Computed values

La₃Fe₂Si₂N₃ [#139] / r2SCAN / unscreened plasma energy of free electrons 2.60 eV / least unscreened plasma energy over polarisations 1.49 eV / lowest plasmon 13.45 eV / sunlight absorbed by an opaque piece 63 % / daylight through a 10 nm film 43 % / width of hyperbolic range 0.00 eV
Ca₂Cu₃ZnP₄ [#115] / r2SCAN / states at the Fermi level per eV per atom of its element (Ca 3d) 0.059 / states at the Fermi level per eV per atom of its element (Cu 3d) 0.076 / states at the Fermi level per eV per atom of its element (Zn 3d) 0.003 / states at the Fermi level per eV per atom of its element (P 3p) 0.18
ZrNiSi [P4/nmm] / r2SCAN / volume 15 Å³/atom
Rb₄H₂O₂BrCl [#6] / PBEsol / mean electron effective mass 0.40 m_e
Rb2S2 [P-62m] / r²SCAN+rVV10 / distance to the next valence band 0.00 eV
ScO₂ [#12] / DD-RSH-CAM / calculated excess of the least direct gap over the band gap by DD-RSH-CAM 0.15 eV
V4CuGa [Cmmm] / MACE-MPA-0 (machine-learned potential) / lowest optical phonon at the zone centre (negative if imaginary) 69.34 cm⁻¹
scheelite-type ZrGeO₄(001) on ferroelectric orthorhombic ZrO₂(100) / r²SCAN+rVV10 / work of separation 3.26 J/m² / shortest distance across 2.12 Å / interface dipole -0.10 eV
SiSe₂ [#205] / LDA / formation energy -0.1 eV/atom; vs observed: SiSe2 (phase not stated): formation enthalpy -177.6 kJ/mol (single crystal, 298.15 K, fluorine combustion calorimetry)
AlGaAs₂(001)–HfOs interface / r²SCAN with HSE06 band edges (remark: this method failed its lab check) / electron barrier 0.85 eV / hole barrier 0.89 eV
CuGe12Si16P3 [P1] / r2SCAN / elastic constant (C11) 176 GPa / elastic constant (C12) 37.1 GPa / elastic constant (C13) 45.1 GPa / elastic constant (C22) 182 GPa / elastic constant (C23) 37.9 GPa / elastic constant (C33) 174 GPa
pyrochlore Sc₂Si₂O₇ [#227], substitutional phosphorus on the silicon site, under the most favorable growth conditions for the defect / r²SCAN with HSE06 band edges (remark: further charges may be stable) / formation energy with Fermi level in mid gap 0.88 eV
tetragonal perovskite PbTiO₃, interstitial hydrogen atom / DD-RSH-CAM / zero phonon line (hole capture at charge 0) 2.78 eV / relaxation energy (hole capture at charge 0) 1.12 eV / mean phonon energy (hole capture at charge 0) 80 meV / lower bound on the Huang Rhys factor (hole capture at charge 0) 14.0 / classical barrier to nonradiative capture (hole capture at charge 0) 0.61 eV / emission peak if radiative (hole capture at charge 0) 1.66 eV
PbHfS₃ [#161] / r²SCAN+rVV10 / volume 24 Å³/atom; vs observed: PbHfS3 (Pnma): volume 23.40 Å³/atom (diffraction)
ZnNiF₄ [#65], 300 K / r²SCAN+U / lattice thermal conductivity within one 100 nm grain (a) 6.6 W/(m K) / lattice thermal conductivity within one 100 nm grain (b) 6.9 W/(m K) / lattice thermal conductivity within one 100 nm grain (c) 11 W/(m K)
Sn3Si4C3 [R3m] / PBEsol (remark: doubtful) / density of states within about 0.2 eV of the Fermi level 0.228 states/eV per atom
Zr(PO₄)F [#15], substitutional sulfur on the fluorine site / DD-RSH-CAM (remark: further charges may be stable) / transition level above valence band (0/-1) 4.47 eV / transition level below conduction band (0/-1) 4.21 eV
LiSrB₃S₆ [#9] / r2SCAN / largest shear thickness coupling k2 1.8 % / largest clamped film e31f 0.24 C/m² / largest harvesting figure 0.88 GPa
Ba2OBrF [P3m1] / r²SCAN+SOC / valence spin splitting 63 meV / conduction spin splitting 0.00 meV
CaLaAgF₆ [#143], conduction electrons / HSE06+SOC / Seebeck coefficient at 600 K (doping 1e+18 per cm³) -536 μV/K / Seebeck coefficient at 600 K (doping 1e+19 per cm³) -339 μV/K / Seebeck coefficient at 600 K (doping 1e+20 per cm³) -155 μV/K / Seebeck coefficient at 600 K (doping 1e+21 per cm³) -43 μV/K
RbKNpF₆ [#163] / r²SCAN shifted to the HSE06 gap / refractive index at long wavelengths 1.40 / electronic permittivity 1.97 / refractive index at 589 nm 1.41 / birefringence at long wavelengths 0.021 / birefringence at 589 nm 0.021 / Abbe number 81
Hf₂TiS₅Se [#8], uniaxially strained by +3% along [100] / HSE06+D3(BJ) / calculated band gap 1.1 eV
ScAuGa [#62] / r2SCAN / nearest neighbours (Au–Ga) 2.53 Å / nearest neighbours (Sc–Au) 2.95 Å
ordered MgTe₀.₂₅Se₀.₇₅ [#221], biaxial ε_∥ = +1%, (111) plane / HISS / lowest optical phonon at the zone centre (negative if imaginary) 59.82 cm⁻¹